DFT results

[r²SCAN+D3(BJ)] TiVPtS6 (space group Cm, No. 8), ε_biax = -3% in the (010) plane: a = 12.46 angstrom, b-axis length = 3.430 angstrom, length of lattice vector c = 7.791 angstrom, mass density = 5.068 g cm⁻³, mean NN distance = 2.331 angstrom, min. Ti–1NN distance = 2.330 angstrom
[DFT-PBEsol] NaBa2Cu3S5 (space group C2/m, No. 12): a = 16.313 angstrom, b-axis length = 5.456 angstrom, length of lattice vector c = 10.246 angstrom, unit cell parameter beta = 98.48 degrees
[DFT-r2SCAN] HgPb2Br4 (space group C2/m, No. 12): a = 16.51 angstrom, b-axis length = 4.453 angstrom, length of lattice vector c = 8.155 angstrom, mass density = 5.702 g cm⁻³, mean NN distance = 3.031 angstrom, conventional unit-cell parameter β = 114.8 degrees
[DFT-r2SCAN] In4AlN4Sb (space group R3m), +1% biaxial strain in the (0001) plane: a = 3.414 angstrom, length of lattice vector c = 52.98 angstrom, mass density = 6.187 g cm⁻³, mean NN distance = 2.154 angstrom, min. Al–1NN distance = 1.861 angstrom, distance from aluminum to the furthest atom in its first coordination sphere = 2.037 angstrom
[DFT-r2SCAN] TaAu4 (space group I4/m, No. 87): a = 6.399 angstrom, length of lattice vector c = 4.226 angstrom, mass density = 18.60 g cm⁻³, mean NN distance = 2.836 angstrom, mean nearest-neighbour (NN) distance of tantalum for a coordination number of 12 = 2.889 angstrom
[vdW-DF2] karrooite (magnesium dititanate): a = 3.781 angstrom, b-axis length = 9.934 angstrom, length of lattice vector c = 10.267 angstrom [observed: a = 3.739, b = 9.719, c = 10.016 Å (powder XRD, on the paper's own axes)]
[DFT-r2SCAN] Pd (space group Fm-3m): a = 3.912 angstrom [observed: a = 3.88 Å]
[r²SCAN+rVV10] PbZnSSe (space group R3m, No. 160), at 2 GPa: a = 3.901 angstrom, length of lattice vector c = 71.11 angstrom, mass density = 6.119 g cm⁻³, mean NN distance = 2.509 angstrom, min. Se–1NN distance = 2.388 angstrom, distance from selenium to the furthest atom in its first coordination sphere = 2.793 angstrom
[DFT-r2SCAN] CaRu2C2 (space group Fddd, No. 70): a = 6.164 angstrom, b-axis length = 8.913 angstrom, length of lattice vector c = 9.785 angstrom, mass density = 6.579 g cm⁻³, mean NN distance = 2.166 angstrom
[r²SCAN+D3(BJ)] Ta2Mo2S7Te (space group P3m1, No. 156), uniaxially strained by -0.5% along [1-100]: a = 3.279 angstrom, length of lattice vector c = 25.00 angstrom, mass density = 6.440 g cm⁻³, mean NN distance = 2.458 angstrom, min. Mo–1NN distance = 2.401 angstrom, distance from molybdenum to the furthest atom in its first coordination sphere = 2.702 angstrom
[vdW-DF3-opt2] Pd2Ga (space group Pnma, No. 62): a = 5.528 angstrom, b-axis length = 4.071 angstrom, length of lattice vector c = 7.833 angstrom [observed: a = 5.493, b = 4.064, c = 7.814 Å (diffraction, on the paper's own axes)]
[HSE06+D3] orthophosphoric acid (space group P2_1/c, No. 14): a = 5.751 angstrom, b-axis length = 4.761 angstrom, length of lattice vector c = 11.566 angstrom, unit cell parameter beta = 95.42 degrees
[DFT-r2SCAN] NiAs-type nickel polonide, substitutional Mn impurity at the Ni site, 1/16 substitution: a = 4.193 angstrom, length of lattice vector c = 5.394 angstrom, doped-site bond distance d_avg, averaged over the 8 nearest neighbours = 2.816 angstrom, lattice volume change on a per-atom basis = 1.694 %
[DFT-PBEsol] AlB2-type chromium diboride (space group P6/mmm, No. 191), ε_biax = +2% in the (0001) plane: a = 3.012 angstrom, length of lattice vector c = 2.840 angstrom, mass density = 5.479 g cm⁻³, mean NN distance = 1.908 angstrom, min. Cr–1NN distance = 2.245 angstrom, distance from chromium to the furthest atom in its first coordination sphere = 2.245 angstrom [observed: unstrained CrB2 (P6/mmm): density 5.15 g/cm³; unstrained CrB2 (θ, AlB2 type, P6/mmm): a = 2.969, c = 3.066 Å]
[DFT-r2SCAN] HfZrAsN (space group R3m, No. 160): a = 3.427 angstrom, length of lattice vector c = 18.39 angstrom, mass density = 9.549 g cm⁻³, mean NN distance = 2.399 angstrom, mean nearest-neighbour (NN) distance of nitrogen for a coordination number of 6 = 2.325 angstrom
[RPBE] antimonic oxide (space group C2/c, No. 15): a = 12.993 angstrom, b-axis length = 4.974 angstrom, length of lattice vector c = 5.566 angstrom, unit cell parameter beta = 103.49 degrees [observed: a = 12.65, b = 4.78, c = 5.42 Å (powder, X-ray diffraction, on the paper's own axes)]
[DFT-r2SCAN] SrCaO2 (space group I4_1/amd, No. 141), uniaxially strained by -3% along [110]: a = 4.949 angstrom, length of lattice vector c = 9.977 angstrom, mass density = 4.345 g cm⁻³, mean NN distance = 2.413 angstrom, min. Sr–1NN distance = 2.477 angstrom, distance from strontium to the furthest atom in its first coordination sphere = 2.597 angstrom
[DFT-r2SCAN] LaYCu2O2Te2 (space group P4mm, No. 99): a = 4.080 angstrom, length of lattice vector c = 9.395 angstrom
[DFT-r2SCAN] Ge5Si5C2 (space group P1, No. 1), substitutional As impurity at the Si site (site 5 of 5), 1/10 substitution: a = 3.765 angstrom, b-axis length = 6.384 angstrom, length of lattice vector c = 9.772 angstrom, doped-site bond distance d_avg, averaged over the 3 nearest neighbours = 2.219 angstrom, lattice volume change on a per-atom basis = 2.524 %
[DFT-r2SCAN] MgRuIn (space group Amm2, No. 38), ε_biax = -2.4% in the (001) plane: a = 4.309 angstrom, b-axis length = 3.279 angstrom, length of lattice vector c = 14.02 angstrom, mass density = 8.052 g cm⁻³, mean NN distance = 2.746 angstrom, min. In–1NN distance = 2.725 angstrom
[HSE06+D3] In2TeSe (space group P-6m2), P-6m2 order with 33% unlike pairs: a = 4.178 angstrom, length of lattice vector c = 17.53 angstrom, mass density = 5.468 g cm⁻³, mean NN distance = 2.735 angstrom
[r²SCAN+D3(BJ)] SnSSe (space group Pm, No. 6): a = 6.477 angstrom, b-axis length = 3.745 angstrom, length of lattice vector c = 12.19 angstrom, conventional unit-cell parameter β = 90.29 degrees
[DFT-r2SCAN] BaCu2GeS3Se (space group P1, No. 1), ε_biax = +2% in the (100) plane: a = 6.178 angstrom, b-axis length = 6.390 angstrom, length of lattice vector c = 6.415 angstrom, mass density = 4.511 g cm⁻³, mean NN distance = 2.397 angstrom, min. S–1NN distance = 2.235 angstrom
[SCAN] In2Te3 (space group Imm2): a = 4.402 angstrom, b-axis length = 13.272 angstrom, length of lattice vector c = 6.304 angstrom
[DFT-PBE] BaMnF4 (space group Cmc21): a = 4.264 angstrom, b-axis length = 15.413 angstrom, length of lattice vector c = 6.054 angstrom [observed: a = 4.237, b = 15.17, c = 6.021 Å (296 K, diffraction, on the paper's own axes)]
[DFT-r2SCAN] Pd6SnTe2 (space group Cm, No. 8), substitutional Ga impurity at the Sn site, 1/4 substitution: a = 5.713 angstrom, b-axis length = 5.713 angstrom, length of lattice vector c = 10.77 angstrom, doped-site bond distance d_avg, averaged over the 12 nearest neighbours = 2.789 angstrom, lattice volume change on a per-atom basis = -0.840 %
[r²SCAN+D3(BJ)] Hf2TaS5Te (space group P3m1, No. 156): a = 3.578 angstrom, length of lattice vector c = 18.22 angstrom
[revTPSS] sodium bromate (space group P2_13, No. 198): a = 6.779 angstrom [observed: a = 6.707 Å (gamma-irradiated to 5.11 Mrad, X-ray symmetric focusing camera)]
[DFT-r2SCAN] CsCl-type rhodium aluminide, ε_biax = +1% in the (111) plane: a = 2.991 angstrom, mass density = 8.063 g cm⁻³, mean NN distance = 2.561 angstrom, min. Al–1NN distance = 2.561 angstrom, distance from aluminum to the furthest atom in its first coordination sphere = 2.600 angstrom, relative change in the (111) interplanar spacing = -0.684 % [observed: unstrained RhAl (CsCl type, Pm-3m): a = 2.98 Å; unstrained RhAl (Pm-3m): density 8.1 g/cm³ (X-ray)]
[rVV10] magnesite (magnesium carbonate): a = 4.678 angstrom, length of lattice vector c = 15.044 angstrom [observed: a = 4.633, c = 15.016 Å (magnesite, synthetic)]
[DFT-HSE06] Ag2CdSiSe3Te (space group Cm, No. 8), at 1 GPa: a = 8.453 angstrom, b-axis length = 8.286 angstrom, length of lattice vector c = 7.368 angstrom, mass density = 5.600 g cm⁻³, mean NN distance = 2.447 angstrom, min. Te–1NN distance = 2.507 angstrom
[DFT-r2SCAN] vanadium tetraphosphide (space group C2/c, No. 15), ε_biax = +0.5% in the (100) plane: a = 5.236 angstrom, b-axis length = 11.01 angstrom, length of lattice vector c = 5.870 angstrom, mass density = 3.671 g cm⁻³, mean NN distance = 2.235 angstrom, min. V–1NN distance = 2.345 angstrom [observed: VP4 (C2/c): a = 5.259, b = 10.997, c = 5.879 Å (structure refinement, on the paper's own axes)]